DFT results

| formula | space group | experimental value | theory | remark | result |
|---|---|---|---|---|---|
| VRu2Zn | P4/mmm | - | r2SCAN meta-GGA | metallic, and in good metals electrons carry most of the heat | electronic thermal conductivity by Wiedemann Franz at 300 K 27 W/(m K); bulk over shear modulus 2.52; longitudinal sound speed 6.06 km/s; transverse sound speed 3.08 km/s; mean sound speed 3.46 km/s; Debye temperature 434 K; minimum lattice thermal conductivity 1.2 W/(m K) |
| TiVB$_4$ | No. 71 | - | r2SCAN meta-GGA | metallic, and in good metals electrons carry most of the heat | electronic thermal conductivity by Wiedemann Franz at 300 K 98 W/(m K); bulk over shear modulus 1.05; longitudinal sound speed 11.4 km/s; transverse sound speed 7.37 km/s; mean sound speed 8.09 km/s; Debye temperature 1198 K; minimum lattice thermal conductivity 3.6 W/(m K) |
| SrAuSi$_3$ | No. 107 | Debye temperature = 410 K (BaNiSn3 type, polycrystal, calorimetric, specific heat) | r2SCAN meta-GGA | metallic, and in good metals electrons carry most of the heat | electronic thermal conductivity by Wiedemann Franz at 300 K 32 W/(m K); bulk over shear modulus 1.93; longitudinal sound speed 4.90 km/s; transverse sound speed 2.71 km/s; mean sound speed 3.02 km/s; Debye temperature 335 K; minimum lattice thermal conductivity 0.80 W/(m K) |
| Ba$_3$Pd$_4$As$_4$ | No. 12 | - | r2SCAN meta-GGA | metallic, and in good metals electrons carry most of the heat | electronic thermal conductivity by Wiedemann Franz at 300 K (PBEsol) 6.3 W/(m K); bulk over shear modulus 2.51; longitudinal sound speed 3.89 km/s; transverse sound speed 1.98 km/s; mean sound speed 2.22 km/s; Debye temperature 231 K; minimum lattice thermal conductivity 0.53 W/(m K) |
| Zr$_4$GaGeC$_2$ | No. 187 | - | r2SCAN meta-GGA | metallic, and in good metals electrons carry most of the heat | electronic thermal conductivity by Wiedemann Franz at 300 K (PBEsol) 29 W/(m K); bulk over shear modulus 1.52; longitudinal sound speed 6.42 km/s; transverse sound speed 3.80 km/s; mean sound speed 4.21 km/s; Debye temperature 490 K; minimum lattice thermal conductivity 1.2 W/(m K) |
| Ti$_2$MoZn | No. 225 | - | r2SCAN meta-GGA | metallic, and in good metals electrons carry most of the heat | electronic thermal conductivity by Wiedemann Franz at 300 K 20 W/(m K); bulk over shear modulus 3.14; longitudinal sound speed 5.67 km/s; transverse sound speed 2.68 km/s; mean sound speed 3.01 km/s; Debye temperature 360 K; minimum lattice thermal conductivity 0.99 W/(m K) |
| ScMg$_2$Ag | No. 216 | - | r2SCAN meta-GGA | metallic, and in good metals electrons carry most of the heat | electronic thermal conductivity by Wiedemann Franz at 300 K 39 W/(m K); bulk over shear modulus 1.85; longitudinal sound speed 5.01 km/s; transverse sound speed 2.81 km/s; mean sound speed 3.13 km/s; Debye temperature 343 K; minimum lattice thermal conductivity 0.80 W/(m K) |
| 2H-Ag | - | Ag (Fm-3m): longitudinal speed of sound = 3.6 km/s (typical value), transverse speed of sound = 1610 m/s (298 K), mean speed of sound = 1.817 km/s (Debye average of CRC Handbook measured speeds); Ag (phase not stated): Debye temperature = 225 K (low temperature limit) | r2SCAN meta-GGA | metallic, and in good metals electrons carry most of the heat | electronic thermal conductivity by Wiedemann Franz at 300 K 380 W/(m K); bulk over shear modulus 3.46; longitudinal sound speed 3.72 km/s; transverse sound speed 1.70 km/s; mean sound speed 1.91 km/s; Debye temperature 220 K; minimum lattice thermal conductivity 0.59 W/(m K) |
| ordered AuIn$_{0.5}$Al$_{1.5}$ | No. 115 | - | r2SCAN meta-GGA | metallic, and in good metals electrons carry most of the heat | electronic thermal conductivity by Wiedemann Franz at 300 K 100 W/(m K); bulk over shear modulus 2.94; longitudinal sound speed 4.31 km/s; transverse sound speed 2.08 km/s; mean sound speed 2.34 km/s; Debye temperature 260 K; minimum lattice thermal conductivity 0.65 W/(m K) |